Calculated properties

Crystal; Space group; Case; Theory; Result; experiment
rhombohedral LaAlO3; -; -; hybrid DFT (HSE06); E_f -3.44 eV atom⁻¹; formation enthalpy = -3588 kJ/mol for La2Al2O6 (298 K)
trigonal Sr3PoSe2; P-3m1, #164; -; r²SCAN+rVV10; energy offset between the first and second valence bands 0.00 eV; -
IrSn2; Fm-3m; -; DFT (r2SCAN); volume 21.5 Å3/atom; volume = 21.22 Å³/atom (diffraction)
ε-InSe; -; -; r²SCAN+rVV10; work function difference ΔΦ between the two faces of a free-standing layer 0.00 eV; -
SrNi2Si2; I4/mmm; -; hybrid DFT (HSE06); lowest optical phonon frequency at Γ (imaginary shown as negative) 93.65 cm⁻¹; -
monoclinic AgAlP2S6; C2, #5; free holes; r²SCAN+SOC; "Seebeck coefficient α for a doping density of 1e+18/cm³ at 300 K 528 μV/K; Seebeck coefficient α for a doping density of 1e+19/cm³ at 300 K 334 μV/K; Seebeck coefficient α for a doping density of 1e+20/cm³ at 300 K 176 μV/K; Seebeck coefficient α for a doping density of 1e+21/cm³ at 300 K 89 μV/K"; -
triclinic C6H13Cl2CoN5O4; P-1, #2; -; r²SCAN+rVV10; "energy above the convex hull 184 meV per atom; cohesive energy of the solid 4.35 eV atom⁻¹; mass density 1.97 g/cm3"; -
tetragonal SrMgBiF; P4/nmm, #129; -; r²SCAN+rVV10; "Sr root mean square displacement (1D RMSD) at 298 K 0.109 Å; Mg root mean square displacement (1D RMSD) at 298 K 0.112 Å; Bi root mean square displacement (1D RMSD) at 298 K 0.101 Å; F root mean square displacement (1D RMSD) at 298 K 0.115 Å"; -
rhombohedral Sc4Pd2AuGa; R-3m, #166; -; DFT (r2SCAN); "width of the photon-energy range with hyperbolic dispersion 0.00 eV; mean imaginary part of the interband dielectric function from 800 to 2500 nm 26"; -
tetragonal Ti4CrCo3; P4/mmm, #123; -; DFT (r2SCAN); density of states at the Fermi energy 0.55 per eV per atom; -
BeZnS2; I-42d; -; r²SCAN-L; E_f -1.06 eV atom⁻¹; -
orthorhombic Ba3GeS5; Pnma, #62; -; hybrid DFT (HSE06); "clamped-ion dielectric permittivity ε(∞) 4.81; refractive index n 2.19; optical birefringence 0.031; sub-bandgap reflectance 0.140; αe 32.9 Å³ per formula unit"; -
cubic MgMnAu2; Fm-3m, #225; -; DFT (r2SCAN); net magnetization 1.09 μB per atom; -
AlPS4; P-42c; -; GW (G₀W₀@r²SCAN); calculated E_gap 4.70 eV; -
trigonal RbCaPuCl6; P-31c, #163; -; hybrid DFT (HSE06); calculated E_gap 3.68 eV; -
tetragonal ScNb2Rh9; P4/mmm, #123; -; DFT (r2SCAN); "reflectance (λ = 450 nm) 62 %; reflectance (λ = 550 nm) 62 %; reflectance (λ = 633 nm) 65 %; reflectance (λ = 650 nm) 64 %"; -
R-3m CuAlO2(01-12)/C2/m Ga2O3(100); -; -; r²SCAN+rVV10; "work of separation W_sep 1.63 J/m^2; shortest nearest-neighbour distance across the interface 1.90 Å; interface dipole (ID) 0.539 eV"; -
monoclinic UTe2I2; C2/m, #12; -; r²SCAN+rVV10; "Vzz(I) -15.5 ×10²¹ V/m²; asymmetry parameter of the electric field gradient at I 0.85; I quadrupolar coupling constant CQ (absolute value) 259 MHz; highest ν_NQR(I) 70.1 MHz"; -
monoclinic Rb2NaPuO4; P2/m, #10; -; r²SCAN shifted to the HSE06 gap; "direct absorption onset at α = 1 μm⁻¹ 3.44 eV; calculated absorption edge offset above Eg 0.38 eV; direct absorption onset at α = 10 μm⁻¹ 4.61 eV; direct optical absorption coefficient α at λ = 589 nm 0.00 per μm; ideal solar conversion efficiency of a 0.5 micron thick PV cell without phonon-assisted absorption 0.7 %"; -
TaMoRh8; Cmmm; -2% biaxial strain in the (001) plane; hybrid DFT (HSE06); "electronic DOS in a window of about ±0.2 eV centered on the Fermi energy 0.682 states/eV per atom; energy relative to the unstrained structure 15.10 meV per atom; half-trace of the in-plane stress tensor (compression negative) -8.967 GPa"; -
tetragonal GdZnSbO; P4/nmm, #129; -; hybrid DFT (HSE06); "calculated minimum direct band gap 1.05 eV; calculated Eg (with SOC) 0.78 eV"; -
orthorhombic Y3Au4Ga4; Immm, #71; -; DFT (r2SCAN); "real part of the relative permittivity at 633 nm -5.2; imaginary part of the dielectric function at 633 nm 13"; -
spinel CdCr2O4; Fd-3m; -; r²SCAN+U shifted to the HSE06 gap; "direct absorption onset at α = 10 μm⁻¹ 4.39 eV; direct optical absorption coefficient α at λ = 589 nm 0.00 per μm; ideal solar conversion efficiency of a 0.5 micron thick PV cell without phonon-assisted absorption 0.0 %"; -
cubic BaRh2; Fd-3m, #227; -; DFT (r2SCAN); site-resolved magnetic moment (Rh) 0.28 Bohr magnetons; -
tetragonal Ca15CrMn2Bi6N6; P4/mmm, #123; -; r²SCAN+rVV10; "largest atom-resolved magnetic moment 3.64 Bohr magnetons; spontaneous magnetization 0.00 T; magnitude of the spin polarisation P at the Fermi energy 0.00 %; energy gain of the FM state over the most stable alternative spin configuration -39 meV per magnetic atom"; -
monoclinic In2GeS4; C2/m, #12; -; DFT (r2SCAN); E_f -0.55 eV atom⁻¹; -
hexagonal Sr4Nb2O9; P63/m, #176; H_i; hybrid DFT (HSE06); "(+1/-1) CTL above the VBM 3.79 eV; (+1/-1) CTL below the CBM 1.62 eV"; -
orthorhombic Ti2N2O; Cmc21, #36; (010) surface plane, 9.0 Å thick film; DFT-PBEsol; surface electron affinity (EA) 2.65 eV; -
orthorhombic CoNi2; Immm, #71; (013) surface plane, CoNi2 termination above CoNi2; DFT (r2SCAN); work function 4.94 eV; -
orthorhombic Cd3BeS4; Pmn21, #31; -; DFT (r2SCAN); E_f -0.89 eV atom⁻¹; -
double perovskite Ca2CrReO6; -; -; r²SCAN+U; "C44 94.9 GPa; C55 82.6 GPa; C66 113 GPa; C15 -2.7 GPa; C25 4.6 GPa; C35 3.8 GPa"; -
tetragonal La2MgZnN; P4/mmm, #123; P = 3 GPa; SevenNet-l3i5 (machine-learned potential); lowest optical phonon frequency at Γ (imaginary shown as negative) 14.03 cm⁻¹; -